What is the atomic electron affinity of molybdenum (Mo)? It is 0.75 eV.